RbNbO3 (P-1, 20 atoms per cell, diffraction) | measured | unit cell volume 345.5 Å³
Ca2SiIr2 (C2/c, Z = 4, diffraction) | measured | unit cell volume 404.2 Å³
Sb2Se3 (Pnma, Z = 4, diffraction) | measured | unit cell volume 538.3 Å³
Tl2Ba2Ca2Cu3O10 (tetragonal, 2223, I4/mmm, Z = 2) | measured | unit cell volume 531.8 Å³